Co
First ionization energy: 760 kJ/mol

Lr
First ionization energy: 479 kJ/mol

Mn
First ionization energy: 717 kJ/mol

C
First ionization energy: 1086 kJ/mol

Np
First ionization energy: 605 kJ/mol

Ca
First ionization energy: 590 kJ/mol

Th
First ionization energy: 609 kJ/mol

Sb
First ionization energy: 831 kJ/mol

Fr
First ionization energy: 393 kJ/mol

Hg
First ionization energy: 1007 kJ/mol